Sb2Se2Te in R-3m (at 6 GPa) was studied in rev-vdW-DF2, where its volume equals 25.9 Å³/atom. When Sb2Se2Te (R3m) at ambient pressure is measured, the volume is 28.79 Å³/atom (diffraction). CuAu-ordered In0.5Ga0.5Sb in P-4m2, tetragonal was studied in r²SCAN+rVV10, where its volume equals 31.5 Å³/atom.